Computed values

Sr2SnSbAs (P21/m), (001) surface, ending in SrSb over Sn
functional: r2SCAN+rVV10
outer atoms move out from slab middle (Sr): -0.18 Å
outer atoms move out from slab middle (Sb): 0.12 Å

α-Al2O3 (R-3c), Sn on Al's site
functional: HSE
net spin moment (charge +1): 0 μB
net spin moment (charge -1): 0 μB

W3MoS6Te2 (P-6m2)
functional: GAM
calculated gap between filled and empty levels: 0.000 eV

PtSeS on PtTeSe
functional: r2SCAN+rVV10 with HSE06 band edges
electron barrier from the lower sheet into the upper: 0.001 eV

Sc2O2Se (P-3m1)
functional: r2SCAN+rVV10
shear modulus: 79 GPa
Young's modulus: 199 GPa

RaCu2TiS4 (P2221), (001) surface
functional: r2SCAN+rVV10
surface semilocal ionisation energy: 2.48 eV
surface semilocal electron affinity: 0.92 eV

Ge2SiS4 (P21/c), Ge on Si's site
functional: r2SCAN+rVV10 with HSE06 band edges
transition level above valence band (+1/0): 0.18 eV
transition level below conduction band (+1/0): 2.87 eV
transition level above valence band (0/-2): 2.05 eV
transition level below conduction band (0/-2): 0.99 eV

Cd2SnGeP4(101) (I-4), terminated by a half layer of P, with Cd, P and Sn beneath, from the bulk band edges
functional: HSE
surface electron affinity: 3.64 eV

GaAl2P3 (Pmn21)
functional: r²SCAN
shear modulus: 53 GPa
Young's modulus: 134 GPa

C8H8Cl2N4Zn (Ccce), valence-band holes
functional: HSE06 + SOC
highest power factor over relaxation time (300 K): 5.3 ×10¹⁰ W/(m K² s)
highest power factor over relaxation time (600 K): 7.9 ×10¹⁰ W/(m K² s)
highest power factor over relaxation time (900 K): 7.6 ×10¹⁰ W/(m K² s)

NiPt2Se6 (C2/m), valence-band holes
functional: HSE06 + SOC
Seebeck coefficient at 300 K (doping 1e+18 per cm³): -102 μV/K
Seebeck coefficient at 300 K (doping 1e+19 per cm³): 197 μV/K
Seebeck coefficient at 300 K (doping 1e+20 per cm³): 133 μV/K
Seebeck coefficient at 300 K (doping 1e+21 per cm³): 21 μV/K

C40 chromium disilicide, -0.5% isotropic strain within the (0001) plane
functional: r²SCAN
volume: 11.5 Å³ per atom
expt.: unstrained CrSi2 (P6422): volume = 12.02 Å³/atom (diffraction)

MgP (P42/mnm)
functional: r²SCAN
electron Frohlich coupling: 0.446
electron polaron binding: 20 meV
electron polaron mass: 0.34 m_e
hole Frohlich coupling: 0.656
hole polaron binding: 30 meV
hole polaron mass: 0.61 m_e

BaSr2RhO6 (P21/c)
functional: r2SCAN shifted to the HSE06 gap
calculated onset above band gap: 0.08 eV
onset of direct absorption at 10 per μm: 1.92 eV
direct absorption at 589 nm: 35 per μm
efficiency of an ideal solar cell 0.5 μm thick by direct absorption: 28.6 %

Y4Ga2Ge5 (P2/m)
functional: r²SCAN
width of hyperbolic range: 0.00 eV
mean interband ε2 from 800 to 2500 nm: 26

Cu2MgSiSe1.5S2.5 (Pmn21), disordered solid solution
functional: r²SCAN
mean nearest neighbour distances (Cu–Se): 2.42 Å
mean nearest neighbour distances (Cu–S): 2.30 Å
mean nearest neighbour distances (Mg–Se): 2.57 Å
mean nearest neighbour distances (Mg–S): 2.47 Å
mean nearest neighbour distances (Si–Se): 2.28 Å
mean nearest neighbour distances (Si–S): 2.15 Å